Measured properties

- LaAl2 (C15, Fd-3m, 24 atoms per cell): unit-cell volume (measured) 536.4 Å³
- La (β (ccp), Fm-3m, 4 atoms per cell): unit-cell volume (measured) 149.1 Å³
- KAlSiO4 (P63, 14 atoms per cell, diffraction): unit-cell volume (measured) 200.5 Å³
- K3Ge4Au (Pmmn, Z = 2, diffraction): unit-cell volume (measured) 482 Å³
- HgIn2Te4 (defect stannite, I-42m, 14 atoms per cell): unit-cell volume (measured) 473.4 Å³
- AgAlTe2 (chalcopyrite, I-42d, 16 atoms per cell): unit-cell volume (measured) 468 Å³
- H4C5Br3N (C2/m, Z = 4, 133 K, diffraction): unit-cell volume (measured) 826.9 Å³
- Eu2MgH6 (P-3m1, Z = 1, joint refinement of neutron and synchrotron powder diffraction): unit-cell volume (measured) 107.7 Å³